Simulation summary

formula  symmetry  case  method  remark  result  expt.
ZrRhPdCo  Pmmm  -  DFT-HSE06  -  net magnetic moment 0.45 μB/atom  -
NdPt3B  P4mm  -  DFT-r2SCAN  -  unscreened plasma energy of free electrons 3.81 eV; least unscreened plasma energy over polarisations 3.76 eV; lowest plasmon 14.63 eV; sunlight absorbed by an opaque piece 41 %; daylight through a 10 nm film 16 %; width of hyperbolic range 0.00 eV  -
hexagonal GaFe3Ge2  P6/mmm, hexagonal  -  DFT-r2SCAN  -  lowest plasma frequency of any direction 2.25 eV; highest plasma frequency of any direction 3.07 eV; plasma frequency along a 2.25 eV; plasma frequency along b 2.25 eV; plasma frequency along c 3.07 eV; root-mean-square Fermi velocity 3.46 10⁵ m/s  -
AlMn2B2 MAB phase  -  (100) in-plane biaxial strain of +1.2%  HISS  -  density of states within about 0.2 eV of the Fermi level 0.195 states/eV per atom; spin polarisation near the Fermi level -40.88 %; largest spin moment on one atom 1.141 μB  unstrained AlMn2B2 (Cmmm): ordered moment = 0.71 μB (for Mn, 1.6 K, neutron powder diffraction)
trigonal Al2Cu2ScCa  P-3m1, trigonal  -  DFT-PBEsol  -  lowest optical phonon at the zone centre (negative if imaginary) 109.2 cm⁻¹; resistivity from phonons at 300 K (in the basal plane) 17.32 μΩ cm; resistivity from phonons at 300 K (along c) 21.95 μΩ cm; electron-phonon coupling constant λ 0.289; electrons' mean free path at 300 K 8.777 nm  -
monoclinic HgBF4Cl  C2/m, monoclinic  -  DFT-HSE06  -  calculated band gap 3.96 eV  -
orthorhombic K2GeBr4  Fdd2, orthorhombic  -  r2SCAN+rVV10  -  field gradient Vzz (K) 1.12 ×10²¹ V/m²; field gradient's asymmetry (K) 0.73; quadrupole coupling size (K) 1.63 MHz; highest NQR line (K) 0.887 MHz; field gradient Vzz (Ge) 8.17 ×10²¹ V/m²; field gradient's asymmetry (Ge) 0.64  -
cubic ordered ZnSe0.25S0.75  P-43m, cubic  Se vacancy  DD-RSH-CAM  -  transition level above valence band (+2/0) 1.78 eV; transition level below conduction band (+2/0) 1.96 eV; transition level above valence band (0/-1) 3.34 eV; transition level below conduction band (0/-1) 0.41 eV; transition level above valence band (-1/-2) 3.50 eV; transition level below conduction band (-1/-2) 0.25 eV  -
tetragonal NiCoZrSi2  I-4m2, tetragonal  +1% uniaxial strain parallel to [001]  DFT-HSE06  -  density of states within about 0.2 eV of the Fermi level 0.242 states/eV per atom; spin polarisation near the Fermi level 16.25 %; largest spin moment on one atom 1.523 μB; energy relative to the unstrained cell 0.882 meV/atom; uniaxial stress, positive in tension 2.135 GPa  -
monoclinic VMoSe2Te2  Pm, monoclinic  isolated sheet, 1L  DFT-r2SCAN  -  net magnetic moment 0.16 μB/atom  -
triclinic SeTe2  P1, triclinic  (001) in-plane biaxial strain of -0.5%  r2SCAN+D3(BJ)  -  lowest optical phonon at the zone centre (negative if imaginary) 47.05 cm⁻¹  -
hexagonal Au  P63/mmc, hexagonal  -  r2SCAN+rVV10  -  mean surface energy of the equilibrium shape 0.97 J/m²; flatness of the equilibrium shape 1.12; elongation of the equilibrium shape 1; sphericity of the equilibrium shape 0.89; formation energy of a 5 nm particle 0.260 eV per atom  Au (fcc, Fm-3m): mean surface energy = 1.4 J/m² (solid surface tension)
rhombohedral SnPdF6  R-3, rhombohedral  -  r2SCAN and HSE06  -  highest polar longitudinal frequency 629 cm-1  -
monoclinic CdBaH2O2F2  Pm, monoclinic  -  mTASK  -  hole mass (harmonic mean over directions) 2.552 m_e  -
monoclinic Hg3AsI3  Pm, monoclinic  -  r2SCAN+rVV10  -  nearest neighbours (Hg–As) 2.51 Å; nearest neighbours (Hg–I) 2.73 Å  -
cubic CaBa2TeO6  Fm-3m, cubic  at T = 600 K  DFT-r2SCAN  -  cubic forces at classical thermal displacements percent of harmonic 20; four phonon percent of heat carrying phonons scattering 37; tunnelling percent of conductivity 20  -
rhombohedral V3Sn2S6(01-12) slab  R-3, rhombohedral  -  DFT-r2SCAN  -  surface ionization energy 5.03 eV  -
monoclinic C6H6AgN3O4  P21/c, monoclinic  -  r2SCAN+rVV10  -  electron mass (at 9° from [10−1]) 2.5 m_e; electron mass (at 16° from [101]) 2.8 m_e; electron mass (along b) 3.5 m_e  -
Ca2GeO4  Pbam  on the lattice of Ca2SnO4  DFT-r2SCAN  -  calculated smallest direct gap 3.000 eV  -
film of InTa on Al2O3  -  -  r2SCAN with HSE06 band edges  a learned potential made the glass; doubtful  hole barrier 4.197 eV  -
tetragonal Rh4Ni2Zr2B  I4/mmm, tetragonal  -  DFT-r2SCAN  -  elastic constant (C11) 364 GPa; elastic constant (C12) 136 GPa; elastic constant (C13) 169 GPa; elastic constant (C33) 322 GPa; elastic constant (C44) 89.3 GPa; elastic constant (C66) 74.4 GPa  -
hexagonal SnFe3Ge2  P6/mmm, hexagonal  -  DFT-r2SCAN  metallic, and in good metals electrons carry most of the heat  bulk over shear modulus 1.94; longitudinal sound speed 5.08 km/s; transverse sound speed 2.80 km/s; mean sound speed 3.12 km/s; Debye temperature 372 K; minimum lattice thermal conductivity 0.95 W/(m K)  -
CsInTlBi  R3m  -  MACE-MPA-0 (machine-learned potential)  without LO-TO splitting  highest zone-center phonon frequency 79 cm-1  -
cubic PdTiGe  F-43m, cubic  -  vdW-DF2  -  lowest optical phonon at the zone centre (negative if imaginary) 172.8 cm⁻¹  -